Computed values

[DFT-PBEsol] Ge8Bi2AsP3 in Pm: E_f = 0.1 eV atom⁻¹
[DFT (r2SCAN)] La2Zr3Sn4 in P2_1/c, no. 14: mean Bader effective charge QB of La = 1.33 e, mean Bader effective charge QB of Zr = 1.17 e, mean Bader effective charge QB of Sn = -1.54 e
[DFT (r2SCAN)] pentaniobium trisilicide in I4/mcm, no. 140: relative volume increase due to zero-point motion = 0.36 % of volume, 300 K volume = 16.22 Å^3/atom, ρ(300 K) = 7.02 g/cm3, static-lattice bulk modulus = 204 GPa, B(0 K) = 201 GPa, B(300 K) = 199 GPa [experiment: volume = 16.03 Å³/atom (diffraction), density = 7.16 g/cm³]
[r²SCAN+rVV10] RbKCa2Sb2 in P4mm, no. 99: upper limit of the phonon spectrum = 237 cm^-1, phonon band center = 109 cm^-1, Debye temperature ΘD based on the mean phonon frequency ⟨ω⟩ = 209 K, largest phonon DOS gap = 8 cm^-1, ZPE = 20.3 meV atom⁻¹, specific heat at constant volume at 298 K = 0.324 J/(g K)
[SevenNet-0 (machine-learned potential)] AuInGe2O6 in R3, no. 146: lowest zone-centre optic mode frequency (negative when imaginary) = 85.74 cm^-1
[DFT (r2SCAN)] BaW2TeO9 (001) in P2_1, no. 4, terminated by O over Te, from the bulk band edges: surface ionization potential = 8.1 eV
[DFT (r2SCAN)] CaB2C6 in Fmm2, no. 42: B/G ratio = 1.56, longitudinal sound velocity = 10.9 km s⁻¹, shear sound velocity = 6.40 km s⁻¹, vm = 7.10 km s⁻¹, θ_Debye = 939 K, theoretical minimum κL = 2.6 W/mK
[hybrid DFT (HSE06)] Ti3Pt4Bi4 in I-42m, no. 121, +1% biaxial strain in the (100) plane: lattice parameter c = 12.47 Å, ρ_calc = 11.72 g/cm3, nearest-neighbor distance averaged over all atoms = 2.669 Å, shortest Pt–X distance (X in the first shell) = 2.603 Å, longest Pt–X distance (X = first-shell neighbor) = 2.782 Å, strain perpendicular to the (100) plane = -1.205 %
[DFT (r2SCAN)] Sc4CoZn3 in P4/mmm, no. 123: C11 = 134 GPa, C12 = 58.9 GPa, C13 = 65.0 GPa, C33 = 125 GPa, C44 = 73.1 GPa, C66 = 69.0 GPa
[DFT-PBEsol] Sc4AgCu2Zn in R-3m, neutral Zn vacancy, 32-atom cell, from the pure elements: formation energy = 1.4 eV
[hybrid DFT (HSE06)] CsMgInAs2 in C2/m: calculated E_gap = 1.4 eV
[DFT (r2SCAN)] NbV3W in C2/m, no. 12: mean Bader effective charge QB of Nb = 0.02 e, mean Bader effective charge QB of V = 0.38 e, mean Bader effective charge QB of W = -1.17 e
[DFT (r2SCAN)] magnesium tungsten oxide in P2/c, no. 13: mean Bader effective charge QB of Mg = 1.78 e, mean Bader effective charge QB of W = 3.14 e, mean Bader effective charge QB of O = -1.23 e
[DFT (r2SCAN)] Cu2AlS3 in Cc, no. 9: absorption cross section per particle volume (C_abs/V) for a small sphere immersed in water, 400 to 700 nm = 3.2 μm²/μm³, absorption cross section per particle volume (C_abs/V) for a small sphere immersed in water, 700 to 1350 nm = 24 μm²/μm³
[DFT (r2SCAN)] CrRh in Cmmm, no. 65: mean combined spin moment of each Cr atom and the polarization it induces = 2.57 μ_B
[DFT (r2SCAN)] hexagonal elpasolite Cs2NaAlF6 in R-3m (remark: without LO-TO splitting): highest optical phonon frequency at Γ = 624 cm^-1
[DFT (r2SCAN)] KAc2(IO6)(O2) in P2/m, no. 10: electric field gradient Vzz at K = 2.61 ×10²¹ V/m², K-site field-gradient asymmetry parameter = 0.09, unsigned quadrupole coupling constant (QCC) of K = 3.81 MHz, highest ν_NQR(K) = 1.91 MHz, electric field gradient Vzz at Ac = -7.90 ×10²¹ V/m², Ac-site field-gradient asymmetry parameter = 0.77
[HSE03] Sn2SiGe3 in P3m1: average volume per atom = 26 Å^3/atom
[DFT (r2SCAN)] ZrTiAg2Ge4 in P4mm, no. 99 (remark: metallic, and in good metals electrons carry most of the heat): B/G ratio = 1.91, longitudinal sound velocity = 5.02 km s⁻¹, shear sound velocity = 2.79 km s⁻¹, vm = 3.10 km s⁻¹, θ_Debye = 357 K, theoretical minimum κL = 0.88 W/mK
[DFT (r2SCAN)] L12 trititanium aluminide: electric field gradient Vzz at Ti = -2.14 ×10²¹ V/m², Ti-site field-gradient asymmetry parameter = 0.00, unsigned quadrupole coupling constant (QCC) of Ti = 12.8 MHz, highest ν_NQR(Ti) = 2.74 MHz, electric field gradient Vzz at Al = -0.13 ×10²¹ V/m², Al-site field-gradient asymmetry parameter = 0.00
[DFT-PBEsol] MgCN2 in P63/mmc, +0.75% shear strain between [1-100] and [11-20]: calculated E_gap = 3.5 eV
[r²SCAN shifted to the HSE06 gap] InPuO4(OH)2 in P-1: threshold energy for direct absorption of 1 per micrometer = 3.20 eV, calculated optical absorption onset relative to Eg = 0.18 eV, threshold energy for direct absorption of 10 per micrometer = 3.55 eV, optical absorption coefficient for vertical transitions at a wavelength of 589 nm = 0.00 per μm, theoretical maximum power conversion efficiency of a 0.5 μm thick solar cell from direct absorption = 2.8 %
[r²SCAN+rVV10] scandium oxyiodide in C2/m, no. 12: lattice vibrational free energy at 50 K = 48 meV atom⁻¹, lattice vibrational free energy at 100 K = 44 meV atom⁻¹, lattice vibrational free energy at 200 K = 28 meV atom⁻¹, lattice vibrational free energy at 298 K = 3 meV atom⁻¹, lattice vibrational free energy at 600 K = -114 meV atom⁻¹, lattice vibrational free energy at 1000 K = -327 meV atom⁻¹
[DFT (r2SCAN)] Pd3Sb2S2 in I2_13, no. 199: real part of the dielectric constant at a wavelength of 633 nm = -2.4, imaginary relative permittivity (2nk) at 633 nm = 17